[HSE06] CdS (R3m), (11-20) surface, ending in CdS over CdS, from the bulk band edges: surface electron affinity = 4.49 eV; vs measured: CdS (P63mc): surface electron affinity = 4.8 eV (single crystal, photoemission)